compound & symmetry & functional & remark & result & measured \\
\hline
a-Zr24.7Si8.7O66.7 & - & r2SCAN+rVV10 & a learned potential made the glass & S_vib(300 K) 2.12 k_B per atom; phonon zero-point energy 77.5 meV atom⁻¹ & - \\
rhombohedral intermetallic Sc3MnNi8 & R3m, #160 & r²SCAN & - & energy above the convex hull 0.0 meV atom⁻¹; E_coh 4.81 eV per atom; electronic density of states at the Fermi level N(E_F) 0.61 per eV per atom; Sommerfeld constant without mass enhancement 17.2 mJ/(mol K²); crystallographic density D_x 6.99 g/cc & - \\
triclinic Cu2FeTi3(PO4)6 & P1, #1 & r2SCAN+U & - & energy above the convex hull 15 meV atom⁻¹; electronic density of states at the Fermi level N(E_F) 0.28 per eV per atom; Sommerfeld constant without mass enhancement 24.1 mJ/(mol K²); crystallographic density D_x 3.35 g/cc & - \\
tetragonal intermetallic ScTi2Al4 & I4/mmm, #139 & r²SCAN & - & energy above the convex hull 30 meV atom⁻¹; E_coh 4.42 eV per atom; electronic density of states at the Fermi level N(E_F) 0.59 per eV per atom; Sommerfeld constant without mass enhancement 9.73 mJ/(mol K²); crystallographic density D_x 3.37 g/cc & - \\
trigonal magnesium cadmium oxide MgCd2O3 & P-3m1, #164 & r²SCAN & - & min. optical phonon freq. at Γ (imag. as negative) 98.10 1/cm; linear CTE α_avg (300 K) 11.54 ×10⁻⁶ K⁻¹; linear thermal expansion coefficient perpendicular to the c axis at 300 K 12.15 ×10⁻⁶ K⁻¹; CTE ∥ c at 300 K 10.32 ×10⁻⁶ K⁻¹; Grüneisen parameter at 300 K 1.779; constant-pressure heat capacity at 300 K 129.48 J/(mol K) & - \\
rhombohedral gallium oxide Ga2O3 & R-3, #148 & GGA-PBEsol & - & min. optical phonon freq. at Γ (imag. as negative) 131.9 1/cm; linear CTE α_avg (300 K) 5.880 ×10⁻⁶ K⁻¹; Grüneisen parameter at 300 K 0.972; constant-pressure heat capacity at 300 K 95.15 J/(mol K); 298.15 K entropy 88.95 J/(mol K) & Ga2O3 (C2/m): linear thermal expansion coefficient 3.65 10⁻⁶/K (295 K, powder X-ray diffraction), standard entropy 84.6 J/(mol K) (298 K); Ga2O3 (rhombic): heat capacity 92.1 J/(mol K) (298 K) \\
LaY9Sc2 & P4/mmm & r²SCAN & - & energy above the convex hull 76 meV atom⁻¹; E_coh 4.01 eV per atom; electronic density of states at the Fermi level N(E_F) 1.18 per eV per atom; Sommerfeld constant without mass enhancement 33.4 mJ/(mol K²); crystallographic density D_x 4.39 g/cc & - \\
tetragonal scandium zirconium antimonide Sc2ZrSb3 & I4/mmm, #139 & r2SCAN+rVV10 & - & energy above the convex hull 33 meV atom⁻¹; E_coh 4.80 eV per atom; electronic density of states at the Fermi level N(E_F) 0.35 per eV per atom; Sommerfeld constant without mass enhancement 4.92 mJ/(mol K²); crystallographic density D_x 6.07 g/cc; SOC-corrected formation energy -1.001 eV per atom & - \\
cubic tin cobalt germanide SnCoGe & F-43m, #216 & r²SCAN & - & min. optical phonon freq. at Γ (imag. as negative) 153.1 1/cm; linear CTE α_avg (300 K) 13.67 ×10⁻⁶ K⁻¹; Grüneisen parameter at 300 K 2.082; constant-pressure heat capacity at 300 K 74.16 J/(mol K); 298.15 K entropy 107.13 J/(mol K) & - \\
orthorhombic intermetallic Y3Mg2Pd2 & Cmmm, #65 & r²SCAN & - & energy above the convex hull 60 meV atom⁻¹; E_coh 3.96 eV per atom; electronic density of states at the Fermi level N(E_F) 0.58 per eV per atom; Sommerfeld constant without mass enhancement 9.59 mJ/(mol K²); crystallographic density D_x 5.12 g/cc & - \\
rhombohedral yttrium nickel aluminum silicide Y2NiAl6Si4 & R-3m, #166 & r²SCAN & - & energy above the convex hull 0.0 meV atom⁻¹; E_coh 4.55 eV per atom; electronic density of states at the Fermi level N(E_F) 0.21 per eV per atom; Sommerfeld constant without mass enhancement 6.5 mJ/(mol K²); crystallographic density D_x 3.46 g/cc & - \\
tetragonal ordered IrGa0.25Al0.75 & P4/mmm, #123 & r²SCAN & - & energy above the convex hull 6 meV atom⁻¹; E_coh 6.15 eV per atom; electronic density of states at the Fermi level N(E_F) 0.20 per eV per atom; Sommerfeld constant without mass enhancement 0.94 mJ/(mol K²); crystallographic density D_x 14.12 g/cc; SOC-corrected formation energy -0.854 eV per atom & - \\